First-principles data

InAlTe$_3$ (Cc) was studied in Boltzmann equation in r2SCAN, where its proportion of κ$_L$ due to wave-like phonon tunnelling at room temperature (Boltzmann equation, r2SCAN) equals 2.00 %, its r2SCAN Boltzmann-transport lattice thermal conductivity anisotropy (highest/lowest direction) at room temperature equals 1.60, its r2SCAN phonon thermal conductivity κ$_{ph}$ in the direction of poorest heat conduction at room temperature equals 2.00 W/(m·K), its r2SCAN BTE mode-averaged phonon linewidth normalized by frequency at room temperature equals 1.10 % and its κ$_l$,avg (300 K, phonon BTE, r2SCAN) equals 2.47 W/(m·K).
Within HSE06, Mg2Cd4S3Se3 (Cm) (on the lattice of Mg2Pb4S3Se3) is found to have a lowest zone-centre optic mode frequency (negative when imaginary) of -48.89 cm-1.
Within r2SCAN+rVV10 shifted to the HSE06 gap, FrRbCu$_2$Te$_2$ (Cm) is found to have a long-wavelength limit of the optical refractive index n$_∞$ of 2.38, a high-frequency dielectric constant ε$_∞$ of 5.68, a refractive index n (λ = 589 nm) of 2.62, a Δn(λ → ∞) of 0.434, a birefringence at 589 nm of 0.588 and a photon energy at which the direct absorption coefficient reaches 1 μm⁻¹ of 1.71 eV.
Within r2SCAN+rVV10, MnSc$_7$Br$_{12}$ (R-3) is found to have a magnetic moment of 0.00 μB per atom.
Ti$_2$NiRu (P4/mmm) was studied in r2SCAN, where its interband part of Im ε(ω) at a photon energy of 0.5 eV equals 77, its interband part of Im ε(ω) at a photon energy of 0.75 eV equals 53, its interband part of Im ε(ω) at a photon energy of 1 eV equals 29, its interband part of Im ε(ω) at a photon energy of 1.25 eV equals 25, its interband part of Im ε(ω) at a photon energy of 1.5 eV equals 21 and its interband part of Im ε(ω) at a photon energy of 2 eV equals 18.
YAu$_2$Al$_4$Si (P4/nmm) was studied in r2SCAN, where its Y 4d PDOS per atom integrated over occupied states equals 2.1, its occupied Y 4d band center relative to the Fermi level equals -2.89 eV, its Au 5d PDOS per atom integrated over occupied states equals 9.5, its occupied Au 5d band center relative to the Fermi level equals -6.53 eV, its Al 3p PDOS per atom integrated over occupied states equals 2.2 and its occupied Al 3p band center relative to the Fermi level equals -4.28 eV.
Zr2OsPtSb2 (P21/m) was studied in r2SCAN, where its bulk elastic modulus equals 152 GPa.
Within HSE06 + SOC, valence-band holes in C$_8$H$_8$Cl$_2$N$_4$Zn (Ccce) is found to have a Seebeck coefficient at 600 K and a carrier concentration of 1e+18 cm⁻³ of 717 μV K⁻¹, a Seebeck coefficient at 600 K and a carrier concentration of 1e+19 cm⁻³ of 519 μV K⁻¹, a Seebeck coefficient at 600 K and a carrier concentration of 1e+20 cm⁻³ of 322 μV K⁻¹ and a Seebeck coefficient at 600 K and a carrier concentration of 1e+21 cm⁻³ of 133 μV K⁻¹.
Within r2SCAN+rVV10, ordered Sr$_{0.5}$Ca$_{0.5}$Se (R-3m) is found to have a max. phonon frequency of 255 cm-1, a highest longitudinal-optic mode frequency at the Brillouin zone centre of 255 cm-1, a mean vibrational frequency of 137 cm-1, a Debye temperature from the first moment of the phonon density of states of 262 K, a widest phononic band gap of 0 cm-1 and an energy of zero-point lattice vibrations of 25.4 meV per atom.
SrNiGe3 (I4mm) was studied in PBEsol+DMFT, where its maximum long-time d-shell magnetic moment in the paramagnetic phase equals 0.034 μB, its largest unscreened (instantaneous) d-shell local moment equals 0.973 μB and its mass enhancement factor equals 1.076.
CdHgZn$_2$Te$_4$ (P-42m) was studied in MACE-MPA-0+D3(BJ) (machine-learned potential), where its G$_H$ equals 14.78 GPa, its Hill-averaged Young's modulus equals 40.04 GPa, its elastic modulus C$_{11}$ equals 55.00 GPa, its elastic modulus C$_{12}$ equals 40.19 GPa, its elastic modulus C$_{13}$ equals 40.63 GPa and its elastic modulus C$_{33}$ equals 60.00 GPa.
NiAuAl$_2$ (R3m) was studied in PBEsol, where its lowest zone-centre optic mode frequency (negative when imaginary) equals 74.58 cm-1.
Within r2SCAN, Ba$_2$TaO$_4$ (I4/mmm) is found to have a wavelength at the reflectance minimum of 550 nm and a reflectance at the dip minimum of 4 %.
Ag$_2$Se (I4/m) was studied in r2SCAN, where its calculated electronic band gap equals 1.73 eV. As measured, Ag2Se (P212121) has a band gap of 0.15 eV.
B on C's site in Al4CO4 (Cmc21) was studied in r2SCAN with HSE06 band edges (remark: further charges may be stable), where its ZPL (h⁺ capture at q = -1) equals 2.83 eV, its E$_{rel}$ (h⁺ capture at q = -1) equals 0.94 eV, its mean phonon energy E$_{ph}$ for capture of a hole by the -1 charge state equals 76 meV, its lower bound to the Huang-Rhys S factor for hole capture at a centre in charge state -1 equals 12.4, its classical barrier height E$_b$ for nonradiative h⁺ capture at q = -1 equals 0.95 eV and its luminescence band maximum for radiative capture of a hole by the defect with charge -1 equals 1.89 eV.
Within r2SCAN, K2HgCl4·H2O (Pbam) is found to have a hole mass along the b-axis of 3.2 m0, a hole effective mass along [100] of 7.0 m0 and a c-axis hole effective mass of 9.7 m0.